Calculated properties

monoclinic Sc$_2$MnS$_4$ (C2/m, No. 12); OFR2; maximum atom-resolved spin moment: 4.289 Bohr magnetons [experimental value: Sc2MnS4 (cubic spinel, Fd-3m): ordered moment = 5.27 μB (single crystal, for Mn, 1.38 K, single-crystal neutron diffraction refinement)]
rhombohedral IrAuF$_6$ (R$\bar{3}$, No. 148); r2SCAN meta-GGA; maximum atom-resolved spin moment: 0.892 Bohr magnetons
TaCoPd6 (P-6m2), on the lattice of TaNbPd6; r2SCAN meta-GGA; maximum atom-resolved spin moment: 2.370 Bohr magnetons
(11$\bar{2}$0)-oriented hexagonal Mn$_2$IrN surface (P$\bar{6}$m2, No. 187), 11.9 Å slab; HSEsol; maximum atom-resolved spin moment: 3.831 Bohr magnetons
Rb4MoS4 (P-43m), +3.6% shear strain between [110] and [001]; DFT-LDA; maximum atom-resolved spin moment: 1.269 Bohr magnetons
orthorhombic Sr$_3$Mn$_2$O$_5$ (Immm, No. 71); HSE06 hybrid DFT; maximum atom-resolved spin moment: 3.681 Bohr magnetons
orthorhombic YbRuO$_3$ (Pnma, No. 62); r2SCAN meta-GGA; maximum atom-resolved spin moment: 0.786 Bohr magnetons
(100)-oriented orthorhombic CaNi$_2$O$_5$ surface (Pmmn, No. 59), 7.2 Å slab; vdW-DF2; maximum atom-resolved spin moment: 0.641 Bohr magnetons
tetragonal VTl$_2$F$_4$ (I4/mmm, No. 139), ε$_{biax}$ = -3% in the (110) plane; r2SCAN meta-GGA; maximum atom-resolved spin moment: 2.650 Bohr magnetons; E$_{strain}$: 7.727 meV atom⁻¹; average in-plane normal stress (+ tensile, − compressive): -2.354 GPa
SrRuTeO6 (P312), -1.6% uniaxial strain along [0001]; HSEsol; maximum atom-resolved spin moment: 1.561 Bohr magnetons
trigonal SrH$_2$S$_2$ (P$\bar{3}$m1, No. 164), neutral missing H atom, 45-atom simulation cell; PBEsol+SOC (remark: doubtful: differences from other cells or methods may come from unequal k-meshes, smearings or other settings); maximum atom-resolved spin moment: 0.442 Bohr magnetons
rhombohedral LiNi$_2$IO$_6$ (R3, No. 146); DFT-LDA; maximum atom-resolved spin moment: 1.350 Bohr magnetons